First-principles data

Compound; Space group; System; Functional; Result; experiment
wurtzite CdTe; P63mc; -; LDA; V/N 33.6 Å^3/atom; CdTe (F-43m): volume = 34.01 Å³/atom (diffraction)
vacancy-ordered double perovskite Cs2TiBr6; -; -; HSE06; calculated direct band gap 2.74 eV; -
LiBSnO4; I-4; -; HSE06@PBE; calculated minimum vertical band gap 4.794 eV; -
LaRhTe; #216; -; PBE; "density 7.94 g/cm³; formation energy with respect to competing phases -2 meV per atom; cohesive energy per atom 5.25 eV/atom"; -
Ca3CdS4; #12; -; r²SCAN+rVV10; heat of formation -2.03 eV/atom; -
ordered Ba0.25Ca0.75Se; #221; -; r2SCAN; "density 4.06 g/cm³; formation energy with respect to competing phases 99 meV per atom; cohesive energy per atom 4.54 eV/atom"; -
ThZn2Al2; #139; -; r2SCAN; heat of formation -0.44 eV/atom; -
WSbO5; #62; -; SevenNet-l3i5 (machine-learned potential); softest optical mode frequency at q = 0 (negative if unstable) -110.5 1/cm; -
ordered NaBr0.4Cl0.6; #166; -; r2SCAN; net magnetization 0.00 μB/atom; -
L12 Mn3Ge; -; -; r2SCAN; "density 7.14 g/cm³; DOS at the Fermi level 0.54 per eV per atom"; -
UTeO6; Cmcm; -; HSE06+D3; "calculated direct band gap 3.52 eV; density 5.62 g/cm³; formation energy with respect to competing phases 17 meV per atom"; -
YBeB2; P63/mmc; -; r2SCAN; net magnetization 0.00 μB/atom; -
Tc2Os7C; #194; -; r2SCAN; heat of formation 0.03 eV/atom; -
ordered Sc0.5In0.5N; #160; -; PET-OMat-S (machine-learned potential); softest optical mode frequency at q = 0 (negative if unstable) 106.4 1/cm; -
Cs3Bi2Cl9; #160; S_Cl center; r²SCAN+rVV10, against HSE06's band edges; "height of the impurity acceptor level above the valence-band edge 1.75 eV; ionisation energy of the defect's deepest level with respect to the closer band edge 1.75 eV"; -
LiInTe2; #23; -; HSE06; calculated band gap Eg 0.82 eV; LiInTe2 (chalcopyrite, I-42d): band gap = 1.46 eV